Compound & Space group & System & Functional & Calculated band gap [eV] & experimental value \\
\hline
GeSi3O8 & C2/m & +2% biaxial strain in the (100) plane & PBE & 3.4 & - \\
WMoS$_4$ & P$\bar{6}$m2, No. 187 & at p = 1.5 GPa & GW (G0W0 from PBE) & 1.1 & WMoS4 (alloy, P63/mmc) at ambient pressure: band gap = 1.4 eV (photoluminescence at ambient conditions) \\
ScInN$_2$ & P4/mmm, No. 123 & (001) biaxial strain, ε = -1% & WC & 0.6 & - \\
CaI$_2$ & P$\bar{3}$m1, No. 164 & - & DD-RSH-CAM with spin-orbit coupling & 5.5 & band gap = 6.0 eV \\
InTe & Fm-3m & at 4 GPa & PBEsol & 0.0 & InTe (I4/mcm) at ambient pressure: band gap = 0.22 eV (polycrystal, optical absorption) \\
Tl$_3$VO$_4$ & Imm2, No. 44 & - & HSE06 & 3.4 & - \\
Cs$_2$MoS$_4$ & Pnma, No. 62 & - & DD-r2SCANH with spin-orbit coupling & 3.4 & - \\
YRhH$_4$ & Cmcm, No. 63 & - & r2SCAN & 0.0 & - \\
cubic perovskite KNbO$_3$ & - & (110) biaxial strain, ε = -0.75% & HSE06@PBE & 3.4 & - \\
LiGeBO4 & P63 & - & HSE06 & 6.2 & - \\
tetragonal KN$_3$ & - & - & HSE06 & 5.6 & - \\
Li$_3$PS$_4$ & P$\bar{4}$3m, No. 215 & - & DD-r2SCANH & 3.4 & - \\
Ni$_4$H$_5$ & R$\bar{3}$m, No. 166 & - & r2SCAN & 0.0 & - \\
Ba$_3$Hf$_2$O$_7$ & I4/mmm, No. 139 & - & HSE06+D3 & 1.5 & - \\
NaAsSe$_2$ & Cc, No. 9 & - & HSE06 & 1.9 & NaAsSe2 (gamma, monoclinic Pc): band gap = 1.87 eV (powder, 300 K, diffuse reflectance) \\
KScO$_2$ & P6$_3$/mmc, No. 194 & - & HSE06 & 5.5 & - \\